DFT results

Crystal & Symmetry & Case & observed & Functional & Volume [Å³/atom] \\
\hline
Sc₂Pd₂In & Immm, orthorhombic & - & - & r2SCAN & 19 \\
ordered Sc₀.₅Ga₀.₅N & P4̄m2, tetragonal & - & - & PBEsol & 13 \\
K₂NaCl₃ & P3̄m1, trigonal & - & - & r2SCAN+rVV10 & 27 \\
half-Heusler NbCoSb & F4̄3m, cubic & - & - & LDA & 17 \\
CoMnTc₂O₆ & R3, rhombohedral & - & - & r2SCAN+U & 11 \\
CaIn₂ & Imma, orthorhombic & - & - & r2SCAN & 27 \\
AcCuMgSe₃ & Cmcm, orthorhombic & - & - & HSE06 & 23 \\
BaB₂C₄ & C2, monoclinic & - & - & r2SCAN & 13 \\
RbN₃ & P4/mmm, tetragonal & at 4 GPa & - & SCAN & 17 \\
TiCuAl & I4mm & - & - & r2SCAN & 14 \\
RbHClF & Pmn2₁, orthorhombic & - & - & r2SCAN & 23 \\
SnGeS₂Se₂ & Pm, monoclinic & +1.6% uniaxial strain along [001] & - & PBE+D3(BJ) & 23 \\
InP & - & - & volume = 25.41 Å³/atom (diffraction) & r2SCAN & 26 \\
Hf₂SnGeO₈ & I4̄m2, tetragonal & - & - & r2SCAN & 12 \\
CdGaAlTe₄ & I4̄, tetragonal & - & - & r2SCAN+rVV10 & 32 \\
ordered La₂Mg₀.₅Zn₂.₅ & P4/m, tetragonal & - & - & PBE & 26 \\